First-principles data

La₂CuS₄ in No. 14 / r²SCAN / V/N 22.1 Å³ per atom; vs measured: volume 21.90 Å³/atom (diffraction)
ScPtAu₂ in No. 139 / r²SCAN / incompressibility 160 GPa